| Formula | Space group | Case | Functional | Remark | Result | expt. |
|---|---|---|---|---|---|---|
| hexagonal diamond (carbon) (C) | - | - | DFT-r2SCAN | - | mean linear thermal expansion coefficient at 300 K 0.987 10⁻⁶/K; mean Grüneisen parameter at 300 K 0.739; heat capacity at constant pressure at 300 K 6.174 J/(mol K); entropy at 298.15 K 2.289 J/(mol K) | C (Fd-3m): heat capacity = 6.1 J/(mol K) (298.15 K, evaluated table of thermochemical data); C (diamond, Fd-3m): linear thermal expansion coefficient = 1 10⁻⁶/K (below 500 C), Grüneisen parameter = 1.1 (293 K, from expansion); C (phase not stated): standard entropy = 5.74 J/(mol K) (298.15 K, thermodynamically stable form) |
| CuAl | Pmma | - | PET-OMAD-S (machine-learned potential) | - | mean linear thermal expansion coefficient at 300 K 21.70 10⁻⁶/K; mean Grüneisen parameter at 300 K 2.579; heat capacity at constant pressure at 300 K 48.14 J/(mol K); entropy at 298.15 K 59.72 J/(mol K) | CuAl (body-centred orthorhombic): linear thermal expansion coefficient = 11.9 10⁻⁶/K; CuAl (C2/m): heat capacity = 48.2 J/(mol K) (298 K) |
| antifluorite sodium selenide (Na2Se) | - | - | DFT-PBEsol | - | mean linear thermal expansion coefficient at 300 K 26.59 10⁻⁶/K; mean Grüneisen parameter at 300 K 1.317; heat capacity at constant pressure at 300 K 74.13 J/(mol K); entropy at 298.15 K 111.42 J/(mol K) | - |
| HfGeO4 | I41/amd | - | DFT-r2SCAN | - | mean linear thermal expansion coefficient at 300 K 2.602 10⁻⁶/K; mean Grüneisen parameter at 300 K 0.667; heat capacity at constant pressure at 300 K 108.96 J/(mol K); entropy at 298.15 K 107.28 J/(mol K) | - |
| delafossite silver indium oxide (AgInO2) | - | - | DFT-r2SCAN | - | mean linear thermal expansion coefficient at 300 K 5.536 10⁻⁶/K; mean Grüneisen parameter at 300 K 0.878; heat capacity at constant pressure at 300 K 82.64 J/(mol K); entropy at 298.15 K 106.28 J/(mol K) | - |
| ordered Mo0.5W0.5Ni4 | P4/m | - | PET-OMAD-S (machine-learned potential) | - | mean linear thermal expansion coefficient at 300 K 9.449 10⁻⁶/K; mean Grüneisen parameter at 300 K 1.956; heat capacity at constant pressure at 300 K 117.30 J/(mol K); entropy at 298.15 K 141.90 J/(mol K) | - |
| zinc-blende SiGe | F-43m | at 1.5 GPa | PET-OMAD-S (machine-learned potential) | - | mean linear thermal expansion coefficient at 300 K 3.146 10⁻⁶/K; mean Grüneisen parameter at 300 K 0.460; heat capacity at constant pressure at 300 K 43.04 J/(mol K); entropy at 298.15 K 51.78 J/(mol K) | - |
| K4CdAsP | R3m | - | DFT-PBEsol | - | mean linear thermal expansion coefficient at 300 K 26.48 10⁻⁶/K; thermal expansion coefficient across the c axis at 300 K 34.82 10⁻⁶/K; thermal expansion coefficient along the c axis at 300 K 9.808 10⁻⁶/K; mean Grüneisen parameter at 300 K 1.198; heat capacity at constant pressure at 300 K 174.16 J/(mol K); entropy at 298.15 K 312.34 J/(mol K) | - |
| rock-salt hafnium carbide (HfC) | Fm-3m | - | DFT-PBEsol | - | mean linear thermal expansion coefficient at 300 K 5.267 10⁻⁶/K; mean Grüneisen parameter at 300 K 1.577; heat capacity at constant pressure at 300 K 37.92 J/(mol K); entropy at 298.15 K 39.14 J/(mol K) | linear thermal expansion coefficient = 6.3 10⁻⁶/K (ceramic, mean up to the given temperature), heat capacity = 37.4 J/(mol K) (B1), standard entropy = 41.173 J/(mol K) (298 K) |
| VCr3 | Fm-3m | - | DFT-r2SCAN | - | mean linear thermal expansion coefficient at 300 K 6.180 10⁻⁶/K; mean Grüneisen parameter at 300 K 1.552; heat capacity at constant pressure at 300 K 89.20 J/(mol K); entropy at 298.15 K 86.72 J/(mol K) | - |
| powellite (calcium molybdate) (CaMoO4) | - | - | DFT-r2SCAN | - | mean linear thermal expansion coefficient at 300 K 11.64 10⁻⁶/K; mean Grüneisen parameter at 300 K 1.241; heat capacity at constant pressure at 300 K 113.76 J/(mol K); entropy at 298.15 K 118.62 J/(mol K) | linear thermal expansion coefficient = 15.9 10⁻⁶/K (scheelite, polycrystal, 298 to 1123 K, dilatometry), Grüneisen parameter = 0.884 (293 K, Hill average from single-crystal elastic constants), heat capacity = 115 J/(mol K) (tetragonal), standard entropy = 122.6 J/(mol K) (single crystal, 298 K) |
| aluminum nitride (AlN) | Fm-3m | - | DFT-r2SCAN | - | mean linear thermal expansion coefficient at 300 K 6.420 10⁻⁶/K; mean Grüneisen parameter at 300 K 1.693; heat capacity at constant pressure at 300 K 31.64 J/(mol K); entropy at 298.15 K 19.662 J/(mol K) | AlN (P63mc): heat capacity = 29.84 J/(mol K) (300 K, handbook value), standard entropy = 20.2 J/(mol K) (298.15 K, evaluated compilation); AlN (hexagonal, P63mc): linear thermal expansion coefficient = 4.2 10⁻⁶/K |
| Cu2InBSe4 | I-4 | - | PET-OMAD-S (machine-learned potential) | - | mean linear thermal expansion coefficient at 300 K 8.316 10⁻⁶/K; mean Grüneisen parameter at 300 K 0.986; heat capacity at constant pressure at 300 K 182.96 J/(mol K); entropy at 298.15 K 272.56 J/(mol K) | - |
| calcite-type scandium borate (ScBO3) | - | - | PET-OMAD-S (machine-learned potential) | - | mean linear thermal expansion coefficient at 300 K 5.627 10⁻⁶/K; mean Grüneisen parameter at 300 K 1.011; heat capacity at constant pressure at 300 K 80.70 J/(mol K); entropy at 298.15 K 70.60 J/(mol K) | linear thermal expansion coefficient = 1.24 10⁻⁶/K (calcite type, in the basal plane, 298 K) |
| Fe3TiSi2 | P-3m1 | - | DFT-r2SCAN | - | mean linear thermal expansion coefficient at 300 K 6.938 10⁻⁶/K; mean Grüneisen parameter at 300 K 1.690; heat capacity at constant pressure at 300 K 125.88 J/(mol K) | - |
| V2MoP3 | R32 | - | DFT-PBEsol | - | mean linear thermal expansion coefficient at 300 K 5.898 10⁻⁶/K; mean Grüneisen parameter at 300 K 1.338; heat capacity at constant pressure at 300 K 127.14 J/(mol K); entropy at 298.15 K 115.08 J/(mol K) | - |
| MgNi3Sc4 | Im-3m | - | DFT-PBEsol | - | mean linear thermal expansion coefficient at 300 K 15.76 10⁻⁶/K; mean Grüneisen parameter at 300 K 1.886; heat capacity at constant pressure at 300 K 196.00 J/(mol K); entropy at 298.15 K 274.80 J/(mol K) | - |
| cubic titanium carbide (TiC) | - | - | DFT-PBEsol | - | mean linear thermal expansion coefficient at 300 K 5.564 10⁻⁶/K; mean Grüneisen parameter at 300 K 1.566; heat capacity at constant pressure at 300 K 34.16 J/(mol K); entropy at 298.15 K 23.82 J/(mol K) | linear thermal expansion coefficient = 7.74 10⁻⁶/K (face-centred cubic), heat capacity = 33.64 J/(mol K) (298 K), standard entropy = 24.2 J/(mol K) (298.15 K) |
| rock-salt tin arsenide (SnAs) | Fm-3m | at 3 GPa | PET-OMAD-S (machine-learned potential) | - | mean linear thermal expansion coefficient at 300 K 13.87 10⁻⁶/K; mean Grüneisen parameter at 300 K 1.906; heat capacity at constant pressure at 300 K 49.68 J/(mol K); entropy at 298.15 K 84.02 J/(mol K) | - |
| ScAl3 | R-3m | - | DFT-r2SCAN | - | mean linear thermal expansion coefficient at 300 K 11.76 10⁻⁶/K; mean Grüneisen parameter at 300 K 1.542; heat capacity at constant pressure at 300 K 90.48 J/(mol K); entropy at 298.15 K 91.32 J/(mol K) | ScAl3 (Pm-3m): linear thermal expansion coefficient = 16 10⁻⁶/K (polycrystal, 298 to 1173 K, push-rod dilatometry) |
| CuPd2Sn | P4/mmm | - | PET-OMAD-S (machine-learned potential) | - | mean linear thermal expansion coefficient at 300 K 15.86 10⁻⁶/K; mean Grüneisen parameter at 300 K 2.745; heat capacity at constant pressure at 300 K 100.24 J/(mol K); entropy at 298.15 K 156.76 J/(mol K) | - |
| Mg4Se7O | R3 | - | DFT-r2SCAN | - | mean linear thermal expansion coefficient at 300 K 12.90 10⁻⁶/K; mean Grüneisen parameter at 300 K 1.163; heat capacity at constant pressure at 300 K 278.9 J/(mol K); entropy at 298.15 K 387.8 J/(mol K) | - |
| LuInB2O6 | R-3 | - | DFT-r2SCAN | - | mean linear thermal expansion coefficient at 300 K 3.806 10⁻⁶/K; mean Grüneisen parameter at 300 K 0.750; heat capacity at constant pressure at 300 K 161.1 J/(mol K); entropy at 298.15 K 162.9 J/(mol K) | - |
| zinc-blende gallium nitride (GaN) | - | at 12 GPa | DFT-r2SCAN | - | mean linear thermal expansion coefficient at 300 K 2.397 10⁻⁶/K; mean Grüneisen parameter at 300 K 0.685; heat capacity at constant pressure at 300 K 33.66 J/(mol K); entropy at 298.15 K 30.58 J/(mol K) | GaN (P63mc) at ambient pressure: heat capacity = 36 J/(mol K), standard entropy = 36.5 J/(mol K) (powder, 298 K, heat-capacity calorimetry); GaN (hexagonal, P63mc) at ambient pressure: linear thermal expansion coefficient = 5.59 10⁻⁶/K |
| fluorite-type AuIn2 | - | - | DFT-r2SCAN | - | mean linear thermal expansion coefficient at 300 K 19.27 10⁻⁶/K; mean Grüneisen parameter at 300 K 2.240; heat capacity at constant pressure at 300 K 77.01 J/(mol K); entropy at 298.15 K 140.58 J/(mol K) | - |
| wurtzite beryllium telluride (BeTe) | - | - | DFT-PBEsol | - | mean linear thermal expansion coefficient at 300 K 7.341 10⁻⁶/K; mean Grüneisen parameter at 300 K 0.858; heat capacity at constant pressure at 300 K 41.30 J/(mol K); entropy at 298.15 K 53.00 J/(mol K) | BeTe (F-43m): linear thermal expansion coefficient = 7.66 10⁻⁶/K (300 K, handbook value) |
| Ag2HgSiTe4 | I-42m | - | DFT-PBEsol | - | mean linear thermal expansion coefficient at 300 K 5.431 10⁻⁶/K; mean Grüneisen parameter at 300 K 0.608; heat capacity at constant pressure at 300 K 192.08 J/(mol K); entropy at 298.15 K 368.88 J/(mol K) | - |
| half-Heusler TiRhSb | F-43m | - | DFT-PBEsol | - | mean linear thermal expansion coefficient at 300 K 7.104 10⁻⁶/K; mean Grüneisen parameter at 300 K 1.624; heat capacity at constant pressure at 300 K 70.29 J/(mol K); entropy at 298.15 K 90.57 J/(mol K) | - |
| NbMo | Pm-3m | - | PET-OMAD-S (machine-learned potential) | - | mean linear thermal expansion coefficient at 300 K 6.527 10⁻⁶/K; mean Grüneisen parameter at 300 K 1.653; heat capacity at constant pressure at 300 K 47.24 J/(mol K); entropy at 298.15 K 61.10 J/(mol K) | - |
| LuOs2Si2 | I4/mmm | - | PET-OMAD-S (machine-learned potential) | - | mean linear thermal expansion coefficient at 300 K 8.033 10⁻⁶/K; mean Grüneisen parameter at 300 K 1.820; heat capacity at constant pressure at 300 K 112.40 J/(mol K); entropy at 298.15 K 158.20 J/(mol K) | - |
| delafossite AgAlO2 | R-3m | - | DFT-PBEsol | doubtful: it relaxed to a cell whose proportions differ from the given one's by over 8% | mean linear thermal expansion coefficient at 300 K 6.679 10⁻⁶/K; mean Grüneisen parameter at 300 K 1.206; heat capacity at constant pressure at 300 K 74.20 J/(mol K); entropy at 298.15 K 72.64 J/(mol K) | - |
| half-Heusler MgCuSb | F-43m | - | DFT-PBEsol | - | mean linear thermal expansion coefficient at 300 K 15.77 10⁻⁶/K; mean Grüneisen parameter at 300 K 1.756; heat capacity at constant pressure at 300 K 72.99 J/(mol K); entropy at 298.15 K 102.63 J/(mol K) | - |